Simulation summary

Formula  Space group  System  Theory  Remark  Result  lab value
triclinic Sr7Ir4O19  P-1  -  DFT (r2SCAN)  -  incompressibility 108 GPa  -
orthorhombic Ba2PO3N  Pnma  at 300 K  DFT (r2SCAN)  -  κL ∥ a (within one 100 nm grain) 1.1 W/mK; κL along b in a single 100 nm grain 1.2 W/mK; κL ∥ c (within one 100 nm grain) 0.92 W/mK  -
C15 ZrMo2  Fd-3m  -  PBE+D3  -  G_iso 61.4 GPa; polycrystalline Young's modulus E 167 GPa; Poisson's ratio of a randomly oriented polycrystal 0.361; second-order elastic constant C11 270 GPa; second-order elastic constant C12 165 GPa; second-order elastic constant C13 165 GPa  shear modulus 66.1 GPa (C15 Laves, polycrystal, sample with 5% Mo, corrected for porosity, ultrasonic pulse-echo)
orthorhombic Cs3AuCl2  Immm  -  r²SCAN+rVV10  -  volume 43 A^3/atom  -
cubic Ca3Zn3Te2O12  Ia-3d  -  a hybrid's calculation of manganese's light (HSE06 ΔSCF on r²SCAN+U's structure, scaled to measurement)  -  emission energy Eem of Mn²⁺ 2.22 eV  -
tetragonal Li3NbO4  I4/mmm  at 6 GPa  DFT-PBEsol  -  lowest q = 0 optical phonon frequency ν_opt (minus sign if imaginary) 17.31 cm⁻¹  -
RbAgCu2Cl4  I222  -  r²SCAN+rVV10  -  band gap pressure coefficient -55.2 meV/GPa; calculated dE_g/d ln V 0.96 eV; calculated direct-gap volume deformation potential aV -0.61 eV; bulk modulus −V(∂P/∂V) 17.4 GPa  -
monoclinic Cu3AgCd2Ge2Te8  C2  -  TM  doubtful: it includes the strain energy of another functional's geometry  excess enthalpy over a mechanical mixture of I-42m Cu2CdGeTe4 and I-42m Ag2CdGeTe4 2.234 meV atom⁻¹  -
tetragonal Tb2Mg  I4/mmm  -  DFT (r2SCAN)  -  number of interstitial electrons per formula unit 0.09  -
triclinic C7H10CuN2O6  P-1  -  r²SCAN+rVV10 shifted to the HSE06 gap  -  n∞ 1.89; ε_inf 3.59; n(589 nm) 2.03; long-wavelength birefringence 0.498; birefringence (λ = 589 nm) 0.648; νd 7.2  -
tetragonal Sc4AgAu5  P4/mmm  -  DFT (r2SCAN)  -  unscreened intraband plasma energy 4.92 eV; minimum unscreened plasma energy over polarizations 4.75 eV; energy of the lowest-lying plasmon 11.61 eV; −Re(ε)/Im(ε) at a wavelength of 633 nm 0.35; absorptance averaged over the solar spectrum in the opaque limit 42 %; visible light transmittance of a 10 nm film 46 %  -
orthorhombic Mg3ZnO4  Pmmm  magnesium-on-zinc antisite, in the growth that favours it most  r²SCAN with HSE06 band edges  Its formation energy is below zero at every Fermi level, so either the crystal takes up this defect in bulk, or a competing phase that would limit it isn't listed  formation energy for EF in the middle of the band gap -0.29 eV  -
orthorhombic ThNbC2  Pnma  -  isotropic Eliashberg theory in r²SCAN  -  r2SCAN superconducting transition temperature from isotropic Eliashberg theory 1.1 K  -
rhombohedral YSb5O12  R-3m  -  DFT (r2SCAN)  -  electron effective mass in the ab plane 1.4 m0; electron effective mass along the c axis 1.8 m0  -
Mn2SiSe4  Pnma  -  DFT (r2SCAN)  -  Curie–Weiss temperature -276 K  Curie-Weiss temperature -336 K (by magnetic susceptibility, on a polycrystal)
orthorhombic K2FeSe2  Ibam  -  r²SCAN+rVV10 shifted to the HSE06 gap  -  n∞ 2.24; ε_inf 5.01; long-wavelength birefringence 0.475; birefringence (λ = 589 nm) 0.951; lowest photon energy with direct absorption coefficient α_dir ≥ 1 μm⁻¹ 1.88 eV; calculated absorption onset energy minus bandgap 0.04 eV  -